Formula & Space group & Functional & V/N [Å³ per atom] & observed \\
\hline
RuPd2Pt9 & P4/mmm & r²SCAN & 15.1 & - \\
C8H12S2 & Cmce & r2SCAN+rVV10 & 9.0 & volume 9.79 Å³/atom (293 K, diffraction) \\
μ-phase Ta7Ni6 & - & r²SCAN & 14.2 & - \\
cubic CsPbF3 & Pm-3m & PBEsol+D3 & 21.8 & volume 21.77 Å³/atom (diffraction) \\